Calculated properties

r²SCAN gives SnNaSe2 in No. 2 (spin polarization neglected) a mean atomic volume of 30.4 Å³ per atom.

GGA-PBEsol predicts that AgSrF4 in No. 140 has a mean atomic volume of 15.3 Å³ per atom.

r²SCAN gives Rh6Mg5La in No. 65 a mean atomic volume of 16.0 Å³ per atom.

r2SCAN+U gives PuCoBaO5 in No. 15 a mean atomic volume of 16.1 Å³ per atom.

GGA-PBEsol gives Zn5Pd6Y in No. 65 a mean atomic volume of 14.8 Å³ per atom.

Tersoff (force field) predicts that beta-beryllium oxide (biaxial ε∥ = +2.4%, (100) plane) has a mean atomic volume of 8.2 Å³ per atom. In experiments on unstrained BeO (P42/mnm), the volume is 6.97 Å³/atom (diffraction).

MACE-MPA-0 (machine-learned potential) predicts that Al2Pt2LuMg in No. 164 has a mean atomic volume of 17.7 Å³ per atom.

GGA-PBEsol gives Sr2HfO4 in Pbam (+3% biaxial strain in the (001) plane) a mean atomic volume of 15.2 Å³ per atom.

r²SCAN gives ordered Hf1.5Zr0.5C in No. 6 (uniaxial strain ∥ [010]: +1%) a mean atomic volume of 16.6 Å³ per atom.

r2SCAN+U gives AmFeTeO6 in No. 163 a mean atomic volume of 13.1 Å³ per atom.

HSE gives AgLuSr2F8 in No. 139 a mean atomic volume of 15.3 Å³ per atom.

GGA-PBEsol predicts that Ga6ScY in No. 123 has a mean atomic volume of 17.6 Å³ per atom.

PET-OMat-S (machine-learned potential) predicts that Ag2CdSnSe4 in I-42m has a mean atomic volume of 28.9 Å³ per atom.

HSE gives La3Tl2Ga in P-3m1 a mean atomic volume of 30.0 Å³ per atom.

GGA-PBEsol predicts that AlB2-type molybdenum diboride (uniaxial strain ∥ [1-100]: +0.5%) has a mean atomic volume of 8.7 Å³ per atom. In experiments on unstrained MoB2 (P6/mmm), the volume is 8.36 Å³/atom (diffraction).

r²SCAN predicts that Mn5C2 in No. 15 (spin polarization neglected) has a mean atomic volume of 8.8 Å³ per atom. Experiment gives Mn5C2 (C2/c) a volume of 9.66 Å³/atom (298 K, diffraction).